We ran PBEsol on SiO2 [P6322] (-2% uniaxial strain along [1-100]) and found that its theoretical energy band gap is 5.53 eV. In the lab, unstrained SiO2 (amorphous) shows a band gap of 8.9 eV (approximate).
We ran PBEsol on a (100) film of CaAu2In2 (about 9 Å thick (on the ordered crystal's own axes), with Sn for the outermost In) and found that its theoretical energy band gap is 0.00 eV.
We ran r2SCANh on rhombohedral aluminum carbide [No. 166] and found that its theoretical energy band gap is 2.26 eV. In the lab, it shows a band gap of 2.3 eV (single crystal, optical absorption).
When ordered GaAs0.5Sb0.5 [No. 156] (-1.2% uniaxial strain along [11-20]) is calculated with HISS, the theoretical energy band gap is 0.54 eV. As measured, unstrained GaAs0.5Sb0.5 (alloy, F-43m) has a band gap of 0.81 eV.
When Al2S2Se [No. 109] is calculated with evGW0@r2SCAN, the theoretical energy band gap is 4.79 eV.
We ran r2SCANh on kesterite copper zinc germanium sulfide [No. 82] and found that its theoretical energy band gap is 1.82 eV. Experiment gives it a band gap of 2.25 eV (single crystal, spectroscopic ellipsometry at room temperature).
When Au6Zn2Sn intermetallic [No. 12] is calculated with HSE06, the theoretical energy band gap is 0.00 eV.
When Li2LaScHg2Sb4 [No. 164] is calculated with r2SCAN (remark: without spin-orbit coupling), the theoretical energy band gap is 0.09 eV.
When cobalt nickel tungsten phosphide (CoNiW2P4) [No. 164] (at 3 GPa) is calculated with LAK, the theoretical energy band gap is 0.00 eV.
When tantalum disulfide [No. 42] (started as Fmm2) is calculated with HSEsol, the theoretical energy band gap is 0.00 eV.
When sodium cerium neptunium nitride (Na3CeNp2N6) [No. 12] is calculated with r2SCAN, the theoretical energy band gap is 0.00 eV.
When a random substitutional alloy of GdGa0.5V0.5O3 [No. 62] is calculated with HSE06, the theoretical energy band gap is 2.72 eV.
When scandium aluminum fluoride (ScAlF6) [No. 225] (on the lattice of YAlF6) is calculated with DD-RSH-CAM, the theoretical energy band gap is 14.12 eV.
When ordered Sc4Sn0.5Ge1.5N [No. 38] is calculated with HSE06, the theoretical energy band gap is 0.00 eV.
We ran HSE06 on cesium protactinium chloride (CsPaCl6) [No. 216] and found that its theoretical energy band gap is 4.30 eV.
We ran HSE06 on V3(BO3)2 [No. 163] and found that its theoretical energy band gap is 3.55 eV.
When YIr2Zn4 intermetallic [No. 136] is calculated with r2SCAN, the theoretical energy band gap is 0.00 eV.
We ran optB86b-vdW on Rb2CdSnTe4 [I-42m] and found that its theoretical energy band gap is 0.93 eV.
When lanthanum iridium tin phosphide (LaIr2SnP) [No. 129] is calculated with r2SCAN, the theoretical energy band gap is 0.00 eV.
We ran HSE06 on Ca3In2O6 [I4/mmm] and found that its theoretical energy band gap is 2.34 eV.
We ran r2SCAN on Mn2Pd3Ag5Au [Cm] and found that its theoretical energy band gap is 0.00 eV.
We ran vdW-DF-cx on cotunnite-type strontium hydride and found that its theoretical energy band gap is 3.10 eV.
We ran HSE06 on La4Au2Zn3Ag3 intermetallic [No. 42] and found that its theoretical energy band gap is 0.00 eV.
We ran r2SCAN on barium rhodium oxide (Ba6Rh5O16) [No. 64] and found that its theoretical energy band gap is 0.00 eV.